Simulation summary

| compound | space group | system | measured | theory | remark | result |
|---|---|---|---|---|---|---|
| rhombohedral calcium iridium germanide (CaIr3Ge7) | R-3c | Mössbauer signal from 193Ir nuclei | - | r2SCAN | - | isomeric shift of iridium referred to Ir metal -0.24 mm/s |
| rhombohedral MgGa2Se4 (magnesium gallium selenide) | R-3m | wavelength: 850, thickness: 1000, diameter: 20, bias: 1, gap: HSE06, bands: hse06 | - | AMSET (on HSE06's bands) | - | electron mobility in the photodiode 364.9 cm²/Vs; μp in the photodiode 22.5 cm²/Vs |
| NaCoS2 | P-3m1 | - | - | r2SCAN | - | theoretical band-gap energy 1.24 eV |
| tetragonal indium gallium aluminum antimonide (InGaAl2Sb4) | P-42m | - | - | HSE06 | - | electronic DOS in a window of about ±0.4 eV centered on the Fermi energy 0.352 states/eV per atom |
| tetragonal Ba-Y-Ag compound BaY4Ag5 | P4/mmm | - | - | r2SCAN | - | C11 82.7 GPa; C12 46.3 GPa; C13 45.1 GPa; C33 90.9 GPa; C44 24.1 GPa; C66 31.6 GPa |
| Pd7AuSe2 | I4/mmm | - | - | r2SCAN | - | volume per atom 16.8 Å^3/atom |
| hexagonal Mg-Au compound MgAu5 | P-62m | - | - | r2SCAN | doubtful | volume per atom 17.4 Å^3/atom |
| monoclinic C16H13Br2ClN2O3 | P21 | - | - | r2SCAN+rVV10 | - | zz component of the Cl electric-field-gradient tensor in its principal axis system 35.3 ×10²¹ V/m²; ηQ(Cl) 0.10; absolute value of the nuclear quadrupole coupling constant of chlorine 69.8 MHz; maximum chlorine nuclear quadrupole resonance (NQR) frequency 35.0 MHz |
| RhPb2 deposited on 3C-SiC(100) | - | - | - | r2SCAN | - | interface energy 1.06 J m-2 |
| cubic La-Rh-Ga compound La4RhGa12 | Im-3m | - | - | r2SCAN | - | plasma frequency ωp 3.72 eV; root-mean-square Fermi velocity 5.82 ×10⁵ m/s; ρ·λ 22.1 ×10⁻¹⁶ Ω m² |
| orthorhombic calcium manganese nitride (Ca3MnN4) | Pmn21 | - | - | r2SCAN | - | electron occupation of the 3d subshell per manganese atom 5.0; band center ε_3d − EF of occupied Mn states -4.47 eV; electron occupation of the 2p subshell per nitrogen atom 4.4; band center ε_2p − EF of occupied N states -3.03 eV |
| rhombohedral boron nitride | - | - | optical gap 5.95 eV (3-layer polytype, 8 K, micro-photoluminescence) | DD-RSH-CAM | - | theoretical band-gap energy 6.68 eV |